Simulation summary

| compound | symmetry | system | method | remark | maximum zone-center phonon frequency (no LO-TO splitting) [1/cm] | expt. |
|---|---|---|---|---|---|---|
| MgWRh2 | P4/mmm | +4.5% biaxial strain in the (100) plane, other dimensions held | r²SCAN | without LO-TO splitting | 214 | - |
| Ti<sub>2</sub>ZrHfAs<sub>2</sub> | I4mm | at 5 GPa | MACE-MPA-0 (machine-learned potential) | without LO-TO splitting | 322 | - |
| SnZnAsSb | I2<sub>1</sub>2<sub>1</sub>2<sub>1</sub> | - | PBEsol | without LO-TO splitting | 219 | - |
| VAs2 | C2/m | - | r²SCAN | without LO-TO splitting | 342 | - |
| MoTa<sub>2</sub>Ti | Fm-3m | - | EAM (force field) | without LO-TO splitting | 249 | - |
| CuC<sub>6</sub>N<sub>2</sub>H<sub>4</sub>SCl | Ima2 | - | r2SCAN+rVV10 | without LO-TO splitting | 3203 | - |
| Sn<sub>2</sub>GePb<sub>5</sub> | Cmm2 | - | PBEsol | without LO-TO splitting | 185 | - |
| Nb<sub>2</sub>Li<sub>2</sub>Se<sub>3</sub>S | P3m1 | - | PBEsol | without LO-TO splitting | 418 | - |
| Nb4AsP3 | Pmm2 | -4.5% biaxial strain in the (001) plane, other dimensions held | PET-MAD-S 1.6 (machine-learned potential) | without LO-TO splitting | 435 | - |
| FeAg<sub>2</sub>SiS<sub>4</sub> | Pc | - | r²SCAN | without LO-TO splitting | 510 | - |
| SnGa<sub>2</sub>Cu<sub>2</sub> | P-3m1 | - | HSE06 | without LO-TO splitting | 165 | - |
| CrInSr<sub>3</sub>O<sub>6</sub> | R-3c | - | r2SCAN+U | without LO-TO splitting | 592 | - |
| SnInSb<sub>2</sub> | Cmmm | - | r²SCAN | without LO-TO splitting | 133 | - |
| GaInSTe | P-3m1 | -1% biaxial strain in the (0001) plane | BEEF-vdW | without LO-TO splitting | 263 | - |
| MoO<sub>3</sub> | P6<sub>3</sub>/m | - | r²SCAN | without LO-TO splitting | 1047 | MoO3 (orthorhombic alpha, Pnma): highest zone-centre phonon 994 cm⁻¹ (powder, micro-Raman) |
| 8H-SiC | P63mc | - | PBEsol | doubtful: a label or description may not fit the structure that was computed; without LO-TO splitting | 943 | SiC (3C (zinc blende), F-43m): highest zone-centre phonon 797.5 cm⁻¹ (292 K, FTIR reflectance) |